Calculated properties

When cerium dysprosium sulfide (CeDyS3) in No. 11 is calculated with r2SCAN meta-GGA, the volume is 23.4 Å^3/atom. As measured, CeDyS3 (Pnma) has a volume of 22.15 Å³/atom (diffraction).

When MoP2 in C2/m is calculated with r2SCAN meta-GGA, the smallest first-neighbour distance of phosphorus is 2.198 angstrom and the longest P bond length in the first coordination shell is 2.734 angstrom.

We ran r2SCAN meta-GGA on the (10-12) face of lanthanum cobalt boride (LaCo4B) in No. 191 and found that its work function φ is 3.59 eV.

When the Co-Ni-Pd compound CoNi3Pd4 in No. 12 is calculated with r2SCAN with spin–orbit coupling, the magnetic hardness parameter κ is 0.68, the theoretical (BH)_max is 93 kJ/m³ and the spin magnetisation is 0.68 T.

When interstitial H in AgGaSiS4 in I-4 is calculated with r2SCAN with HSE06 band edges, the ε(+1/-1) − E_v is 2.20 eV and the E_c − ε(+1/-1) is 1.36 eV.

When the La-Pd-Cu compound La2Pd2Cu in No. 12 is calculated with PET-MAD-S 1.6 (machine-learned potential), the polycrystalline shear modulus in the Voigt-Reuss-Hill approximation is 11.95 GPa, the Hill Young's modulus E_H is 32.62 GPa, the ν (Hill average) is 0.365, the polycrystalline P-wave velocity is 2.643 km s⁻¹, the v_t (polycrystal) is 1.219 km s⁻¹ and the elastic Debye temperature θ_D is 144.0 K.

When BN (boron nitride) in No. 186 is calculated with HSE06+D3, the volume is 5.8 Å^3/atom. Experiment gives BN (F-43m) a volume of 5.91 Å³/atom (diffraction).

When p-type conduction in InSbSe in No. 8 is calculated with HSE06 with spin–orbit coupling, the Seebeck coefficient (1e+18 cm⁻³ doping, 600 K) is 595 μV/K, the Seebeck coefficient (1e+19 cm⁻³ doping, 600 K) is 398 μV/K, the Seebeck coefficient (1e+20 cm⁻³ doping, 600 K) is 212 μV/K and the Seebeck coefficient (1e+21 cm⁻³ doping, 600 K) is 73 μV/K.

We ran r2SCAN meta-GGA on PdAgZn2 in P4/mmm and found that its ε_2^inter(3 eV) is 4.0 and its ε_2^inter(5 eV) is 5.6.

When K2MnO8RaV2 in No. 164 is calculated with r2SCAN with spin–orbit coupling, the spin magnetisation is 0.27 T.

We ran r2SCAN+rVV10 with HSE06 band edges on Cmcm Fe3Al2Si4(001) on P63/mmc GaS(0001) (remark: this method failed a lab check: a barrier's change between two metals on one substrate) and found that its n-type SBH is 0.443 eV and its p-type SBH is 1.83 eV.

We ran r2SCAN meta-GGA on the (20-21) face of Y-Mg-Pt compound YMgPt in No. 189 and found that its specific surface energy is 1.20 J/m².

We ran r2SCAN meta-GGA on scandium nickel boride (ScNi6B4) in No. 121 and found that its ε_2^inter(0.5 eV) is 84, its ε_2^inter(0.75 eV) is 62, its ε_2^inter(1 eV) is 47, its ε_2^inter(1.25 eV) is 42, its ε_2^inter(1.5 eV) is 32 and its ε_2^inter(2 eV) is 19.

We ran r2SCAN meta-GGA on MgRuO4 in Pnc2 and found that its resistivity–mean free path product along the worst axis is 95.8 ×10⁻¹⁶ Ω m².

When sodium lithium protactinium sulfide (Na4LiPa3S8) in No. 166 is calculated with r2SCAN meta-GGA, the zz component of the Li electric-field-gradient tensor in its principal axis system is 0.01 ×10²¹ V/m².

We ran HSE06 with spin–orbit coupling on n-type conduction in calcium magnesium selenide (CaMg5Se6) in No. 12 and found that its maximum power factor per unit relaxation time (PF/τ) at 300 K is 6.3 ×10¹⁰ W/(m K² s), its maximum power factor per unit relaxation time (PF/τ) at 600 K is 19 ×10¹⁰ W/(m K² s) and its maximum power factor per unit relaxation time (PF/τ) at 900 K is 35 ×10¹⁰ W/(m K² s).

When aluminum-site silicon in indium aluminum antimonide (InAl4Sb5) in No. 44 (4d position, fractional coordinates 0, 0.4, 1.0, optimal growth conditions for forming this defect) is calculated with r2SCAN+rVV10 with HSE06 band edges, the E_form at the VBM (q = +1) is 0.18 eV, the E_form at the VBM (q = 0) is 1.47 eV, the E_form at the VBM (q = -1) is 2.78 eV, the E_form at the VBM (q = -2) is 4.78 eV and the E_form at the VBM (q = -3) is 6.48 eV.

We ran r2SCAN with spin–orbit coupling on electrons in Al4GeO8 in C2/m and found that its Seebeck coefficient (1e+18 cm⁻³ doping, 900 K) is -531 μV/K, its Seebeck coefficient (1e+19 cm⁻³ doping, 900 K) is -335 μV/K and its Seebeck coefficient (1e+20 cm⁻³ doping, 900 K) is -154 μV/K.

We ran r2SCAN meta-GGA on V4MnSi3 in I4/mcm and found that its plasma frequency is 1.40 eV, its v_F,rms is 1.31 ×10⁵ m/s, its figure of merit ρ_0λ is 35.8 ×10⁻¹⁶ Ω m², its plasma frequency along the direction where it is lowest is 1.35 eV, its largest principal plasma frequency is 1.43 eV and its resistivity scaling figure of merit ρλ for the best axis is 33.8 ×10⁻¹⁶ Ω m².

When p-type conduction in olivine GeInLiO4 is calculated with HSE06 with spin–orbit coupling, the Seebeck coefficient (1e+18 cm⁻³ doping, 600 K) is 771 μV/K, the Seebeck coefficient (1e+19 cm⁻³ doping, 600 K) is 572 μV/K, the Seebeck coefficient (1e+20 cm⁻³ doping, 600 K) is 375 μV/K and the Seebeck coefficient (1e+21 cm⁻³ doping, 600 K) is 190 μV/K.

When GeO7W2 in No. 129 is calculated with r2SCAN+U+rVV10, the volume is 16.6 Å^3/atom.

When Cd3Mg2Se3Te2 in No. 160 is calculated with HSE06 hybrid DFT, the formation energy from the elements is -0.91 eV/atom.

We ran r2SCAN meta-GGA on Sc5Sb3S in P63/mcm and found that its elastic stiffness C11 is 178 GPa, its elastic stiffness C12 is 59.5 GPa, its elastic stiffness C13 is 42.9 GPa, its elastic stiffness C33 is 133 GPa and its elastic stiffness C44 is 46.9 GPa.

When Br2CdCl2Fr2 in No. 139 is calculated with r2SCAN+rVV10 shifted to the HSE06 gap, the refractive index extrapolated to infinite wavelength is 1.78, the optical permittivity ε_opt is 3.15, the n at 589 nm is 1.81, the optical birefringence (λ → ∞) is 0.032, the Δn at 589 nm is 0.038 and the constringence is 32.

When aluminum-site tin in Al7BN8 in No. 8 (Wyckoff 4b, (x, y, z) = (0.34, 0.24, 0.17)) is calculated with HSE06 hybrid DFT, the FWHM at 300 K of the luminescence from hole capture by a centre of charge 0 is 0.77 eV.

We ran HSE06 hybrid DFT on CsHO in No. 36 (remark: without LO-TO splitting) and found that its ω_max(Γ) is 3754 cm^-1.

We ran N12 on the Mg-Fe-Pd compound MgFe2Pd9 in No. 139 (I4/mmm ordering, 56% unlike pairs) and found that its magnetic moment per atom is 0.67 μ_B/atom.

We ran GFN1-xTB (tight binding) on Ge3Si in No. 160 (remark: without LO-TO splitting) and found that its ω_max(Γ) is 323 cm^-1.

When the (100) face of RuB4 (ruthenium tetraboride) in No. 59 is calculated with r2SCAN meta-GGA, the specific surface energy is 2.14 J/m².

When the Cu-Al compound Cu11Al9 in No. 10 is calculated with r2SCAN meta-GGA, the DOS(E_F) is 0.21 per eV per atom.

When the Y-Zn compound YZn3 in No. 63 is calculated with r2SCAN meta-GGA, the ħω_p (intraband, unscreened) is 4.27 eV, the smallest principal Drude plasma energy ħω_p is 3.90 eV, the lowest plasmon energy ħω_pl is 13.10 eV, the plasmonic figure of merit −ε′/ε″ at 633 nm is 0.06, the total solar absorptance of an opaque surface is 40 % and the luminous transmittance of a 10 nm thick film is 23 %.

We ran r2SCAN+rVV10 with HSE06 band edges on a mercury-on-zinc antisite defect in mercury zinc telluride (HgZnTe2) in No. 115 (optimal growth conditions for forming the defect) and found that its midgap formation energy is 0.00 eV.